Computed values

VCr₂ in Fd-3m / revTPSS / calculated bandgap 0.00 eV
IrIn in C2/m / HSE06 hybrid DFT / calculated bandgap 0.00 eV
V₄InGaC₂ in P-6m2 / HSE06 hybrid DFT / calculated bandgap 0.00 eV
CdHgC₄N₄S₄ in I-4 / EV93 / calculated bandgap 2.83 eV; vs measured: band gap = 3.27 eV